DyAsS (Pnma), holes
functional: hybrid DFT (HSE06)
highest power factor normalised by the relaxation time at 600 K: 15 ×10¹⁰ W/(m K² s)
highest power factor normalised by the relaxation time at 900 K: 44 ×10¹⁰ W/(m K² s)

C<sub>4</sub>U<sub>3</sub>Zr (P2/c, no. 13)
functional: DFT (r2SCAN)
average partial charge on uranium by Bader partitioning: 1.85 e
average partial charge on zirconium by Bader partitioning: 1.94 e
average partial charge on carbon by Bader partitioning: -1.87 e

calcite-type BGaO<sub>3</sub>
functional: hybrid DFT (HSE06)
average volume per atom: 8.6 A^3/atom
expt.: volume 8.53 Å³/atom (100 K, diffraction)

Sr3Ag2 (R-3), neutral Ag vacancy, 30-atom cell, Ag-rich
functional: r2SCAN+SOC
remark: doubtful: it includes the strain energy of another functional's geometry
defect formation energy: 0.76 eV

CrSe<sub>4</sub>V<sub>4</sub> (I4/m, no. 87), keeping the V<sub>4</sub>CrTe<sub>4</sub> lattice
functional: PBEsol+DMFT
maximum long-time d-shell magnetic moment in the paramagnetic phase: 0.130 μ_B
maximum instantaneous local moment of a d shell: 1.801 μ_B

NiSb3 (Im-3)
functional: DFT (r2SCAN)
second-order elastic constant C<sub>11</sub>: 151 GPa
second-order elastic constant C<sub>12</sub>: 44.1 GPa
second-order elastic constant C<sub>44</sub>: 31.0 GPa

Cr<sub>8</sub>Mn<sub>3</sub>NiS<sub>16</sub> (R3m, no. 160)
functional: DFT (r2SCAN)
band gap pressure coefficient: -23.3 meV/GPa
calculated band-gap deformation potential dE_g/d ln V: 2.07 eV
log-log slope of magnetic moment versus volume: 0.38
K: 88.7 GPa

Cu3Au-type HfIr<sub>3</sub>(100) grown on hexagonal molybdenum mononitride (10-10)
functional: r2SCAN+rVV10
work of separation W<sub>sep</sub>: 5.00 J/m²
minimum interfacial distance: 1.96 Å

Br<sub>6</sub>K<sub>2</sub>Np (P-31m, no. 162)
functional: r2SCAN+rVV10
conduction-band effective mass: 21.00 m₀

AuGeSc (F-43m, no. 216)
functional: DFT (r2SCAN)
remark: signs depend on the cell's orientation
piezoelectric charge constant (d<sub>14</sub>): 8.4 pC/N

MgO<sub>6</sub>Ti<sub>3</sub> (R-3, no. 148)
functional: r2SCAN+U
B<sub>0</sub>: 154 GPa

hexagonal zirconium diboride (0001) grown on hexagonal aluminum nitride (11-20), fit 4
functional: r2SCAN+rVV10
remark: this method failed a lab check: work of separation
work of separation W<sub>sep</sub>: 2.81 J/m²

GdLa<sub>7</sub>O<sub>12</sub> (I2<sub>1</sub>2<sub>1</sub>2<sub>1</sub>, no. 24)
functional: DFT (r2SCAN)
remark: without LO-TO splitting
highest phonon wavenumber at q = 0 (without LO–TO splitting): 524 cm⁻¹

Cr4GaGeN2 (P-6m2)
functional: DFT (r2SCAN)
largest magnetic moment from the spin density integrated over an atomic sphere: 2.37 μ_B
energy difference E<sub>non</sub>-AM − E<sub>AM</sub> between the most stable non-altermagnetic and altermagnetic orders: -87 meV per magnetic atom

MgPdZn<sub>2</sub> (Pmmn, no. 59)
functional: DFT (r2SCAN)
calculated E<sub>gap</sub>: 0.00 eV

BeNi<sub>2</sub>Si (Fm-3m, no. 225)
functional: DFT (r2SCAN)
D<sub>calc</sub>: 6.55 g/cm³
energy relative to competing phases: -26 meV/atom
cohesive energy of the solid: 4.96 eV/atom
DOS at E<sub>F</sub>: 0.39 per eV per atom

Y2Pt3P (Fmmm)
functional: DFT (r2SCAN)
Y 4d PDOS at E<sub>F</sub> (states/eV/Y atom): 0.34
Pt 5d PDOS at E<sub>F</sub> (states/eV/Pt atom): 0.15
P 3p PDOS at E<sub>F</sub> (states/eV/P atom): 0.20

C<sub>9</sub>H<sub>11</sub>NOS (P-1, no. 2)
functional: r2SCAN+rVV10
first-neighbor distance r(H–N): 1.02 Å
first-neighbor distance r(C–H): 1.08 Å
first-neighbor distance r(C–O): 1.33 Å
minimum C–C interatomic distance: 1.39 Å
first-neighbor distance r(C–S): 1.68 Å

Pr2NF3 (C2/m)
functional: DFT (r2SCAN)
m*<sub>DOS</sub> (electrons): 5.4 m₀
conduction band effective density of states N<sub>c</sub> at 300 K: 3.1e+20 per cm³
ΔE to next CB: 0.45 eV
effective mass of a hole (m*<sub>h</sub>): 2.2 m₀
effective hole mass for density of states calculations: 6.3 m₀
N<sub>v</sub> at 300 K: 4e+20 per cm³

Hg<sub>2</sub>K<sub>2</sub>Na<sub>2</sub>S<sub>2</sub>Se<sub>6</sub>TlV (P2, no. 3)
functional: hybrid DFT (HSE06)
calculated lowest direct bandgap: 2.06 eV

AlCuSe<sub>4</sub>Zn<sub>2</sub> (I-42m, no. 121), Cu vacancy, Δμ at the growth limit of lowest defect ΔH<sub>f</sub>
functional: r2SCAN with HSE06 band edges
energy of defect formation with the Fermi level at the gap centre: -0.13 eV

Au<sub>6</sub>PdZn<sub>5</sub> (Cmmm, no. 65)
functional: DFT (r2SCAN)
V<sub>zz</sub> at the Pd nucleus: 3.30 ×10²¹ V/m²
η<sub>Q</sub>(Pd): 0.32
Pd NQCC (absolute value): 52.7 MHz
highest zero-field quadrupole resonance frequency of the Pd nuclei: 15.5 MHz

HfMg<sub>3</sub>N<sub>6</sub>Zr<sub>2</sub> (C2/m, no. 12)
functional: DFT (PBEsol)
transverse sound velocity v<sub>t</sub> of the polycrystalline aggregate: 4.577 km/s
Debye temperature from elastic constants: 672.5 K

Cl<sub>6</sub>NaRb<sub>2</sub>Sb (P2<sub>1</sub>/c, no. 14)
functional: r2SCAN+rVV10
average volume per atom: 29.1 A^3/atom

Ag<sub>2</sub>CoF<sub>8</sub>Tl (P2/m, no. 10)
functional: hybrid DFT (HSE06)
largest sphere-integrated Co moment magnitude: 3.12 μ_B
largest sphere-integrated F moment magnitude: 0.16 μ_B

Ba<sub>3</sub>MnO<sub>9</sub>Ti<sub>2</sub> (P6<sub>3</sub>mc, no. 186)
functional: r2SCAN+U
energy above hull (E<sub>hull</sub>): 2 meV/atom
D<sub>calc</sub>: 5.99 g/cm³

AsKSe<sub>3</sub>Zn (P2<sub>1</sub>/m, no. 11)
functional: r2SCAN+rVV10
energy above hull (E<sub>hull</sub>): 43 meV/atom
cohesive energy of the solid: 3.00 eV/atom
D<sub>calc</sub>: 4.35 g/cm³

C<sub>16</sub>H<sub>13</sub>ClO<sub>3</sub>S (P-1, no. 2)
functional: r2SCAN+rVV10
calculated E<sub>gap</sub>: 3.21 eV

CuGeMn<sub>2</sub>S<sub>4</sub> (I-42m, no. 121), at a temperature of 300 K
functional: DFT (r2SCAN)
a-axis lattice thermal conductivity: 2.5 W/mK
b-axis lattice thermal conductivity: 2.5 W/mK
c-axis lattice thermal conductivity: 2.4 W/mK

Cu<sub>2</sub>InLaO<sub>4</sub> (P-3m1, no. 164), +3% equibiaxial strain in (0001), other strain components zero
functional: SevenNet-0 (machine-learned potential)
remark: without LO-TO splitting
highest phonon wavenumber at q = 0 (without LO–TO splitting): 695 cm⁻¹

Cu<sub>5</sub>Pd<sub>7</sub>Y (Imm2, no. 44)
functional: DFT (r2SCAN)
V<sub>zz</sub> at the Y nucleus: 1.55 ×10²¹ V/m²
η<sub>Q</sub>(Y): 0.16

MnNbS<sub>5</sub> (P2<sub>1</sub>/m, no. 11)
functional: r2SCAN+rVV10
minimum S–S interatomic distance: 2.05 Å
first-neighbor distance r(Mn–S): 2.34 Å
first-neighbor distance r(Nb–S): 2.50 Å